At the r²SCAN+rVV10 level, GeS [P21/m] shows a volume of 21 Å³ per atom. When GeS (Pnma) is measured, the volume is 20.48 Å³/atom (diffraction).
According to DFT-PBEsol, ordered Ge0.4375Sn0.5625 [P3m1] has a compression modulus of 51 GPa.